| compound | symmetry | system | experiment | theory | remark | result |
|---|---|---|---|---|---|---|
| NaBS₂ (sodium metathioborate) | R3̄c, #167 | S(B) center, at the chemical potential limit most favorable to the defect | - | r2SCAN with HSE06 band edges | - | formation energy with Fermi level at valence band top (charge +1) 0.48 eV; formation energy with Fermi level at valence band top (charge 0) 1.37 eV; formation energy with Fermi level at valence band top (charge -1) 2.95 eV |
| Co1 Cu1 O7 P2 | C2, #5 | - | - | SevenNet-0 (machine-learned potential) | - | bulk modulus 85 GPa |
| C15 LuFe₂ | - | - | saturation moment per atom = 0.95 μB (lower end of the range 2.85-3.00 quoted from two earlier measurements) | PBE+D3 | - | magnetic moment 1.0 μB per atom |
| ScGe₂ (scandium digermanide) | Cmcm, #63 | - | - | r2SCAN, from the optical spectrum | - | plasma energy of the free electrons 5.60 eV |
| Ga1 Mg2 Si1 Sr1 | I4mm, #107 | - | - | r2SCAN | - | electrons per atom (filled shells, Ga 4s) 1.5; band centre from the Fermi level (filled shells, Ga 4s) -6.49 eV; electrons per atom (filled shells, Ga 4p) 3.3; band centre from the Fermi level (filled shells, Ga 4p) -2.04 eV; electrons per atom (filled shells, Si 3p) 4.0; band centre from the Fermi level (filled shells, Si 3p) -2.36 eV |
| Si₂₁Ge₁₇Te₆₂ glass | - | - | - | r2SCAN | a learned potential made the glass | static dielectric constant 17.326 |
| Bi6 Ni2 Pt1 | P3̄1m, #162 | - | - | r2SCAN+rVV10 | - | interband ε2 (3 eV) 12; interband ε2 (5 eV) 6.0 |
| GdP5 | P21/m | at 600 K | - | r2SCAN | - | lattice thermal conductivity (a) 2.6 W/(m K); lattice thermal conductivity (b) 4.2 W/(m K); lattice thermal conductivity (c) 3.6 W/(m K) |
| CuGa3P2Se2 | P-4m2 | - | - | PBEsol | - | electron effective mass 0.07 electron masses |
| rutile titanium dioxide | - | Nᵢ migration, triply positive | - | r2SCAN | this method missed its lab check | migration barrier (in all three dimensions) 1.05 eV |
| γ-Bi₂MoO₆ | - | - | - | r2SCAN shifted to the HSE06 gap | - | onset of direct absorption at 1 per μm 3.54 eV; calculated onset above band gap 0.34 eV; onset of direct absorption at 10 per μm 4.08 eV; direct absorption at 589 nm 0.00 per μm; efficiency of an ideal solar cell 0.5 μm thick by direct absorption 1.4 % |
| Ba2 N3 Ta1 | C2/c, #15 | neutral V(Ta) center, tantalum-rich environment | - | r2SCAN | - | unrelaxed formation energy 13.65 eV; change of net moment 1 μB |
| Cs3 S4 U1 | Cmmm, #65 | - | - | HSE06 | - | calculated band gap 2.2 eV |
| Ga1 Rh1 Sr2 | R3m, #160 | - | - | MACE-MPA-0 (machine-learned potential) | - | bulk modulus 24 GPa |
| HfZrO4 | Pc | Mg on Hf's site next to Ti on Hf's site, an ordered alloy | - | r2SCAN | the host may rearrange around Mg_Hf–Ti_Hf(+1) | transition level above valence band (+1/0) 0.14 eV |
| ScVO₄ (scandium vanadate) | Cmcm, #63 | (112) face, top layer O, then O, O and VO | - | r2SCAN | - | filled surface states above valence top 0.65 eV; tensile surface stress averaged over directions 1.7 N/m |